Calculated properties

* monoclinic C12H12MnN10O2S2 (P21/c): r2SCAN+rVV10 enthalpy of formation -0.14 eV per atom
* hexagonal YPt3Al2 (P63/mmc): DFT (r2SCAN) enthalpy of formation -1.26 eV per atom
* orthorhombic CoB (Pnma): optB86b-vdW enthalpy of formation -0.40 eV per atom
* Sr2CdIrO6 (C2/m): DFT (r2SCAN) enthalpy of formation -1.92 eV per atom
* orthorhombic YAlC (Cmcm): DFT (r2SCAN) enthalpy of formation -0.51 eV per atom
* rhombohedral B4PAsSb2 (R3m): DFT (r2SCAN) enthalpy of formation 0.13 eV per atom
* orthorhombic MgScInZn (Pmmm): hybrid DFT (HSE06) enthalpy of formation -0.33 eV per atom
* hauerite (MnS2): SCAN enthalpy of formation -0.67 eV per atom [experimental value: formation enthalpy = -210 kJ/mol (298 K, thermochemical tables)]
* tetragonal KLa2GaO5 (I4/mcm): DFT (r2SCAN) enthalpy of formation -2.92 eV per atom
* cubic TiBe2 (Fd-3m): DFT (r2SCAN) enthalpy of formation -0.25 eV per atom
* trigonal Ac2SiBr2 (P-3m1): r2SCAN+rVV10 enthalpy of formation -1.60 eV per atom
* CaZn2Si (R-3m): optB86b-vdW enthalpy of formation -0.17 eV per atom
* monoclinic Al4InGaN2As4 (Cm): DFT (r2SCAN) enthalpy of formation -0.40 eV per atom
* trigonal Fe2Zn2Ge (P-3m1): AM05 (remark: doubtful: it includes the strain energy of another functional's geometry) enthalpy of formation 0.03 eV per atom
* orthorhombic FeCl2F (Pnna): r2SCAN+U enthalpy of formation -1.50 eV per atom
* tetragonal Rb2Na4Zn2O5 (P42/mnm), ISPIN = 1: r2SCAN+rVV10 enthalpy of formation -1.48 eV per atom
* rhombohedral NaPS2 (R3m): PET-OMAD-S (machine-learned potential) enthalpy of formation -0.46 eV per atom
* trigonal HfMo2Se4Te2 (P3m1): TM (remark: doubtful: it includes the strain energy of another functional's geometry) enthalpy of formation -0.71 eV per atom
* Mg2C3 (Pnnm): r2SCAN+rVV10 enthalpy of formation 0.06 eV per atom [experimental value: formation enthalpy = 79.5 kJ/mol (298 K)]
* tetragonal RuAl5 (I4/mcm): DFT (PBEsol) enthalpy of formation -0.31 eV per atom
* monoclinic TaWIr10 (C2/m): hybrid DFT (HSE06) enthalpy of formation -0.41 eV per atom
* trigonal KCeCdCl6 (P-31c): r2SCAN+U enthalpy of formation -2.14 eV per atom
* monoclinic SrAu2ZnSn (C2): DFT (PBEsol) enthalpy of formation -0.51 eV per atom
* trigonal MoZrSeTe3 (P3m1): optB86b-vdW (remark: doubtful: it includes the strain energy of another functional's geometry) enthalpy of formation -0.60 eV per atom